Simulation summary

r2SCAN+rVV10 predicts that Cd2ZnSe2S (space group Cmc21) has a cell volume per atom of 25.0 Å³/atom.
hybrid DFT (HSE06) gives Cs3KAu2P2 (space group Pm) a cell volume per atom of 34.2 Å³/atom.
r2SCAN+rVV10 predicts that Ba2SbBr (space group C2/c) has a cell volume per atom of 41.6 Å³/atom.
PET-OMAD-S (machine-learned potential) predicts that ZrTaC (space group C2/m) has a cell volume per atom of 15.2 Å³/atom.
r2SCAN+rVV10 gives Na2Li4LaSb2As (space group R3m) a cell volume per atom of 21.1 Å³/atom.
MACE-MPA-0 (machine-learned potential) predicts that W2Cr3Si (space group Amm2) has a cell volume per atom of 13.2 Å³/atom.
r2SCAN+U+rVV10 predicts that RbPbVCl6 (space group P312) has a cell volume per atom of 31.4 Å³/atom.
hybrid DFT (HSE06) predicts that L12 TiPt3 (space group Pm-3m) (at 8 GPa) has a cell volume per atom of 14.5 Å³/atom. In the lab, TiPt3 (Pm-3m) at ambient pressure shows a volume of 14.80 Å³/atom (diffraction).
DFT-PBEsol gives Ga4NAsSb2 (space group P3m1) a cell volume per atom of 22.6 Å³/atom.
DFT (r2SCAN) gives Al4As2O9 (space group Pbam) a cell volume per atom of 11.3 Å³/atom.
DFT (r2SCAN) predicts that LaIr2B2N (space group I4/mmm) has a cell volume per atom of 12.8 Å³/atom.
DFT (r2SCAN) gives Sr5Pb3F (space group I4/mcm) a cell volume per atom of 33.8 Å³/atom.
DFT (r2SCAN) gives Ti2VAlC (space group P4/mmm) a cell volume per atom of 13.9 Å³/atom.
hybrid DFT (HSE06) gives Ca3MgO4 (space group Pm-3m) a cell volume per atom of 12.9 Å³/atom.
DFT-PBEsol predicts that SrVF6 (space group Fm-3m) has a cell volume per atom of 19.0 Å³/atom.
r2SCAN+rVV10 predicts that Sn2Te3 (space group Pnma) has a cell volume per atom of 33.8 Å³/atom.
DFT (r2SCAN) predicts that MgPb2Sn2Te5 (space group Imm2) has a cell volume per atom of 32.3 Å³/atom.
r2SCAN+rVV10 predicts that LaGaSe2 (space group P21/m) has a cell volume per atom of 24.6 Å³/atom.
BEEF-vdW gives NaC (space group Immm) a cell volume per atom of 18.1 Å³/atom. When it is measured, the volume is 18.05 Å³/atom (diffraction).
r2SCAN+rVV10 predicts that PtTe4Cl (space group C2/m) has a cell volume per atom of 28.8 Å³/atom.
CHGNet 0.3.0+D3(BJ) (machine-learned potential) predicts that ordered Cd0.6Hg0.4S (space group Imm2) (+1.5% equibiaxial strain in (001)) has a cell volume per atom of 25.7 Å³/atom.
AM05 predicts that RbNaBa2P2 (space group P-4m2) has a cell volume per atom of 35.1 Å³/atom.
DFT (LDA) gives δ-WN (+1.5% uniaxial strain parallel to [0001]) a cell volume per atom of 10.0 Å³/atom. In the lab, unstrained WN (P-6m2) shows a volume of 10.23 Å³/atom (diffraction).
hybrid DFT (HSE06) predicts that LuCuO2 (space group R-3m) has a cell volume per atom of 14.7 Å³/atom.
DFT (r2SCAN) gives V2Co3B2 (space group Cmmm) a cell volume per atom of 9.8 Å³/atom.
DFT-PBEsol gives Mg2TaSe3 (space group P-3m1) a cell volume per atom of 19.0 Å³/atom.
DFT (r2SCAN) predicts that LaFe5 (space group P6/mmm) has a cell volume per atom of 16.0 Å³/atom.
r2SCAN+D3(BJ) gives SnTiPtSe6 (space group P312) a cell volume per atom of 24.0 Å³/atom.
revTPSS predicts that Re3H (space group R-3c) has a cell volume per atom of 11.3 Å³/atom.
hybrid DFT (HSE06) gives AlNi (space group Cmmm) a cell volume per atom of 13.7 Å³/atom. Experiment gives AlNi (Pm-3m) a volume of 11.96 Å³/atom (diffraction).
mBEEF predicts that Hf3Ga2 (space group P4/mbm) (+2% equibiaxial strain in (001)) has a cell volume per atom of 18.7 Å³/atom.
DFT (r2SCAN) gives cristobalite-like GeSe2 (space group I-42d) a cell volume per atom of 28.2 Å³/atom.